Simulation summary

Bi<sub>4</sub>In<sub>4</sub>Se<sub>8</sub>TeS<sub>3</sub> (Pm) was studied in r2SCAN+D3(BJ) (remark: doubtful: it includes the strain energy of another functional's geometry), where its formation energy per atom equals -0.53 eV per atom. Nd2Cu2Cd (Cmmm) was studied in DFT-r2SCAN, where its elastic modulus c<sub>44</sub> equals 17.5 GPa, its elastic modulus c<sub>55</sub> equals 25.0 GPa and its elastic modulus c<sub>66</sub> equals 29.8 GPa. Within DFT-r2SCAN, Ba4Cu3Au (Pmm2) is found to have an intensity reflection coefficient at 450 nm of 41 %, an intensity reflection coefficient at 550 nm of 53 %, an intensity reflection coefficient at 633 nm of 56 % and an intensity reflection coefficient at 650 nm of 57 %. Within DFT-r2SCAN, ScIr<sub>2</sub>Si<sub>2</sub> (I4/mmm) is found to have an absorption cross section per unit volume of a small sphere in water from 400 to 700 nm of 17 μm²/μm³ and an absorption cross section per unit volume of a small sphere in water from 700 to 1350 nm of 5.6 μm²/μm³. hexagonal BiK2Rb (P-6m2, no. 187) was studied in r2SCAN+rVV10, where its electron density-of-states effective mass equals 0.11 m_0, its effective DOS N<sub>c</sub> (T = 300 K) equals 9.5e+17 cm^-3, its energy offset of the second conduction band from the first equals 1.94 eV, its effective mass of holes equals 4.1 m_0, its m<sub>h</sub>* (DOS) equals 7.6 m_0 and its effective density of states for holes at T = 300 K equals 5.3e+20 cm^-3. Ba<sub>2</sub>Sr<sub>2</sub>Pt<sub>2</sub>AuZn (P-6m2) (periodic 2/2 multilayer) was studied in DFT-r2SCAN, where its formation energy per atom equals -0.65 eV per atom. Fe<sub>2</sub>RhPd<sub>3</sub> (Cmmm) was studied in DFT-r2SCAN, where its perceptual lightness L* equals 85, its CIELAB a* equals 0.00, its CIELAB b* equals 1 and its C* equals 1. Al<sub>2</sub>AsP (I-42d) (at 300 kelvin) was studied in DFT-r2SCAN, where its lattice thermal conductivity along the a axis within a single 100 nm grain equals 14 W/m·K, its κ<sub>L</sub> along b in a single 100 nm grain equals 14 W/m·K and its phonon thermal conductivity in the c direction inside one 100 nm grain equals 13 W/m·K. Sr<sub>2</sub>CrSbO<sub>6</sub> (C2/m) was studied in DFT-HSE06, where its highest Cr on-site moment magnitude within atom-centered spheres equals 2.46 μB. In the lab, Sr2CrSbO6 (P-1) shows an ordered moment of 2.368 μB (for Cr, 2 K, neutron powder diffraction). Within r2SCAN+U and HSE06, Ga<sub>4</sub>V<sub>2</sub>O<sub>9</sub> (P-3c1) is found to have a highest LO frequency of the IR-active modes of 727 cm-1. Within PBEsol + SOC, Pt<sub>5</sub>AgSi (P4/mmm) is found to have a room-temperature resistivity of 17.0 μΩ·cm. Within DFT-r2SCAN, SrAg<sub>6</sub>Sn<sub>6</sub> (Immm) is found to have a PDOS(E<sub>F</sub>) of strontium 4d orbitals per eV per atom of Sr of 0.32, a PDOS(E<sub>F</sub>) of silver 4d orbitals per eV per atom of Ag of 0.052, a PDOS(E<sub>F</sub>) of tin 5s orbitals per eV per atom of Sn of 0.088 and a PDOS(E<sub>F</sub>) of tin 5p orbitals per eV per atom of Sn of 0.39. C<sub>11</sub>H<sub>14</sub>O<sub>3</sub> (P1) was studied in r2SCAN+rVV10, where its valence-band hole effective mass at an angle of 7° to a equals 3.8 m_0, its hole effective mass at 12° from the normal to the ac plane equals 15 m_0 and its hole effective mass at 12° from the normal to the ab plane equals 26 m_0. Sr<sub>2</sub>BiSbO<sub>4</sub>BrCl (Pm) was studied in PET-OMat-S+D3(BJ) (machine-learned potential), where its volume per atom equals 22.0 Å³ per atom. Within DFT-r2SCAN, Mo2CoNi3Si6 (Pm) is found to have an average distance from Ni to its 8 nearest neighbors of 2.375 Å and an average distance from Co to its 8 nearest neighbors of 2.352 Å. Hf<sub>2</sub>N<sub>2</sub>S (10-10) (P-3m1) (terminated by a half-occupied layer of S, with HfN beneath, from the bulk band edges) was studied in DFT-r2SCAN, where its surface electron affinity χ equals 4.60 eV. WC(10-10) on top of Cu<sub>2</sub>SiS<sub>3</sub>(010) was studied in r2SCAN+rVV10, where its minimum interfacial distance equals 1.80 Å and its interfacial dipole shift equals 0.533 eV. Within DD-RSH-CAM, S vacancy in monoclinic Cu2SiS3 (Cc) (site 4a at 0.37 0.42 0.12) (remark: further charges may be stable) is found to have a (0/−1) CTL above the VBM of 2.21 eV, a (0/−1) CTL below the CBM of 0.74 eV, a (−1/−2) CTL above the VBM of 2.49 eV and a (−1/−2) CTL below the CBM of 0.46 eV. Ca3Au2Bi (P-3m1) was studied in DFT-r2SCAN, where its main component V<sub>zz</sub> of the EFG tensor at Bi equals 14.3 ×10²¹ V/m², its EFG asymmetry parameter η at the Bi site equals 0.00, its magnitude of e²qQ/h at the Bi site equals 146 MHz and its maximum bismuth nuclear quadrupole resonance (NQR) frequency equals 24.3 MHz. NbTa<sub>3</sub>Si<sub>2</sub> (Fmm2) was studied in DFT-PBEsol, where its formation energy per atom equals -0.61 eV per atom. A fluorine–strontium defect pair (F<sub>i</sub>–Sr<sub>Hf</sub>) in monoclinic HfO<sub>2</sub> was studied in DFT-HSE06 (remark: Sr_Hf–F_i can rearrange into a lower defect), where its metastable (−2/−3) CTL above the VBM equals 1.88 eV and its metastable (−2/−3) CTL below the CBM equals 3.80 eV. Within DFT-r2SCAN, HfNbRu2 (Pmma) is found to have a magnitude of e²qQ/h at the Nb site of 3.36 MHz and a maximum niobium nuclear quadrupole resonance (NQR) frequency of 0.519 MHz. Na4CoPd3O8 (C2/m) was studied in r2SCAN+U, where its magnetic moment on the cobalt atom equals 1.19 μB. triclinic C10H10AuN2S8 (P-1) was studied in r2SCAN+D3(BJ), where its volume per atom equals 13.2 Å³ per atom. Measurements on it find a volume of 13.30 Å³/atom (150 K, diffraction). YAg<sub>4</sub>Ga (F-43m) was studied in DFT-PBEsol (remark: without LO-TO splitting), where its top zone-centre optical mode equals 268 cm-1. Within DFT-r2SCAN, a random substitutional alloy of La<sub>2</sub>MgRh<sub>0.5</sub>Ti<sub>0.5</sub>O<sub>6</sub> (P2<sub>1</sub>/c) is found to have a mixing enthalpy of 1.1 meV/atom, an interaction parameter Ω of 0.044 eV per shared site, a net spin magnetization of 0.05 μ_B/atom, a density of 6.41 g/cm³ and an excess volume relative to Vegard's law of 0.0 %. Within r2SCAN+rVV10, KLi2SbCl6 (R-3) is found to have an electron density-of-states effective mass of 1.7 m_0, an effective DOS N<sub>c</sub> (T = 300 K) of 5.7e+19 cm^-3, an energy offset of the second conduction band from the first of 0.48 eV, an effective mass of holes of 5.6 m_0, a m<sub>h</sub>* (DOS) of 13 m_0 and an effective density of states for holes at T = 300 K of 1.2e+21 cm^-3. Within DFT-r2SCAN, RaAg6F12 (R-3m) is found to have an in-plane electron effective mass m*<sub>ab</sub> of 1.1 m_0. Within r2SCAN+rVV10 shifted to the HSE06 gap, CoH<sub>4</sub>C<sub>6</sub>O<sub>3</sub> (P-1) is found to have an index of refraction at 589 nm approximately perpendicular to the bc-plane of 1.85, a n(589 nm) at 36° from the b axis of 1.87 and an index of refraction at 589 nm for light polarized 34° from the c-axis of 1.94. Within r2SCAN+U, BaYCuCoO<sub>5</sub> (P4mm) is found to have a main component V<sub>zz</sub> of the EFG tensor at Cu of -8.36 ×10²¹ V/m², an EFG asymmetry parameter η at the Cu site of 0.00, a magnitude of e²qQ/h at the Cu site of 44.5 MHz, a maximum copper nuclear quadrupole resonance (NQR) frequency of 22.2 MHz, a main component V<sub>zz</sub> of the EFG tensor at Co of 18.6 ×10²¹ V/m² and an EFG asymmetry parameter η at the Co site of 0.00. Cs2KNpCl6 (R-3m) was studied in r2SCAN+rVV10, where its size of the spin moment per neptunium atom with spin-orbit interaction included equals 3.53 μB and its total spin mag. moment incl. SO coupling equals 3.88 μB per formula unit. MgZnSeS (P3m1) was studied in DFT-r2SCAN, where its G-modulus equals 23.5 GPa, its Young's modulus of elasticity equals 62.5 GPa, its negative ratio of transverse to axial strain equals 0.33, its density equals 3.66 g/cm³, its bulk modulus (K) equals 61.6 GPa and its A^U equals 0.22.